| Compound | Symmetry | Method | Result | measured |
|---|---|---|---|---|
| Li6NICl2 | C2/m | hybrid DFT (HSE06) | theoretical least direct gap 3.73 eV; theoretical band gap with spin-orbit coupling 3.63 eV; theoretical least direct gap with spin-orbit coupling 3.72 eV | - |
| CaAg2GeS4 | I-42m | hybrid DFT (HSE06) | theoretical least direct gap 1.64 eV; theoretical band gap with spin-orbit coupling 1.03 eV | - |
| BiCuW2O8 | P-1, triclinic | hybrid DFT (HSE06) | theoretical least direct gap 2.44 eV; theoretical band gap with spin-orbit coupling 1.81 eV; theoretical least direct gap with spin-orbit coupling 1.81 eV | smallest direct gap 1.95 eV (triclinic, powder, UV-vis absorption), smallest direct gap 1.97 eV (triclinic, powder, steady-state photoluminescence) |
| Ti2O3F2 | Cmmm | r2SCAN+U+rVV10 | theoretical least direct gap 3.24 eV | - |
| Ag2GaAlS4 | I-4 | hybrid DFT (HSE06) | theoretical least direct gap 2.70 eV; density 4.24 g/cm³; energy above competing phases 1 meV/atom | - |
| Sr5SiSb2 | Pnma, orthorhombic | hybrid DFT (HSE06) | theoretical least direct gap 0.93 eV; theoretical band gap with spin-orbit coupling 0.89 eV; theoretical least direct gap with spin-orbit coupling 0.89 eV | - |
| La2Po3 | R-3m | hybrid DFT (HSE06) | theoretical least direct gap 2.06 eV; theoretical band gap with spin-orbit coupling 0.97 eV | - |
| BiPa2S6 | P-3, trigonal | hybrid DFT (HSE06) | theoretical least direct gap 0.66 eV | - |
| CeYBr3 | C2/m, monoclinic | hybrid DFT (HSE06) | theoretical least direct gap 1.11 eV | - |
| ScZrMoO6 | P42nm | hybrid DFT (HSE06) | theoretical least direct gap 2.07 eV | - |
| frolovite (calcium metaborate tetrahydrate) | - | hybrid DFT (HSE06) | theoretical least direct gap 7.83 eV; theoretical band gap with spin-orbit coupling 7.74 eV | - |
| MnTi2O4 | I4_1/a, tetragonal | hybrid DFT (HSE06) | theoretical least direct gap 1.69 eV | - |
| CeH2CP2O6 | C2/m, monoclinic | hybrid DFT (HSE06) | theoretical least direct gap 3.04 eV; theoretical band gap with spin-orbit coupling 2.95 eV | - |
| Sr2NbN3 | C2/c, monoclinic | GW (G₀W₀@r2SCAN) | theoretical least direct gap 3.65 eV; quasiparticle weight at valence top 0.75; quasiparticle weight at conduction bottom 0.80; theoretical band gap with spin-orbit coupling 3.59 eV; theoretical least direct gap with spin-orbit coupling 3.64 eV | - |
| actinium nitride (AcN) | P6_3mc, hexagonal | hybrid DFT (HSE06) | theoretical least direct gap 1.56 eV | - |
| Mg2ZnO3 | Immm, orthorhombic | hybrid DFT (HSE06) | theoretical least direct gap 5.40 eV | - |
| SrZn(CO3)2 | R-3, rhombohedral | hybrid DFT (HSE06) | theoretical least direct gap 6.81 eV | - |
| CuFe(PO4)2 | R3 | hybrid DFT (HSE06) | theoretical least direct gap 1.11 eV | - |
| zirconium tetrafluoride (ZrF4) | P-1, triclinic | hybrid DFT (HSE06) | theoretical least direct gap 7.90 eV; theoretical band gap with spin-orbit coupling 7.75 eV | - |
| calcium pyroarsenate (Ca2As2O7) | P-1, triclinic | hybrid DFT (HSE06) | theoretical least direct gap 5.66 eV; theoretical band gap with spin-orbit coupling 5.54 eV | - |
| Cs3Ge3As | R3m, rhombohedral | hybrid DFT (HSE06) | theoretical least direct gap 1.92 eV; theoretical band gap with spin-orbit coupling 1.80 eV; density 3.85 g/cm³; energy above competing phases 31 meV/atom | - |
| pyrargyrite (silver thioantimonite) | R3c, rhombohedral | DFT (r2SCAN) | theoretical least direct gap 1.75 eV; theoretical band gap with spin-orbit coupling 1.12 eV | band gap 1.84 eV (pyrargyrite, powder, diffuse reflectance spectroscopy) |
| K2CaCd2O4 | C2/m, monoclinic | DFT (r2SCAN) | theoretical least direct gap 1.72 eV | - |
| C11H8N2OPbS | P-1 | hybrid DFT (HSE06) | theoretical least direct gap 3.13 eV; theoretical band gap with spin-orbit coupling 3.04 eV; theoretical least direct gap with spin-orbit coupling 3.08 eV | - |
| C18H20Li2O12 | P-1 | hybrid DFT (HSE06) | theoretical least direct gap 2.41 eV; theoretical band gap with spin-orbit coupling 2.38 eV | - |
| Ag2CuMgCl6 | P1, triclinic | hybrid DFT (HSE06) | theoretical least direct gap 1.99 eV | - |
| Cs2CoS2 | Ibam, orthorhombic | hybrid DFT (HSE06) | theoretical least direct gap 3.50 eV | - |
| SrZn3(CO3)4 | R32, rhombohedral | hybrid DFT (HSE06) | theoretical least direct gap 6.14 eV; theoretical band gap with spin-orbit coupling 5.97 eV | - |
| AgCuHgF6 | P4_2nm, tetragonal | hybrid DFT (HSE06) | theoretical least direct gap 0.79 eV; theoretical band gap with spin-orbit coupling 0.76 eV | - |
| CsRb2Ca2Cl7 | I4/mmm, tetragonal | hybrid DFT (HSE06) | theoretical least direct gap 6.60 eV; theoretical band gap with spin-orbit coupling 6.43 eV | - |
| Cs2CuVCl6 | P-3m1, trigonal | hybrid DFT (HSE06) | theoretical least direct gap 1.79 eV | - |
| Ra3CaTa2O9 | P-3m1 | DFT (r2SCAN) | theoretical least direct gap 4.01 eV; theoretical band gap with spin-orbit coupling 3.84 eV | - |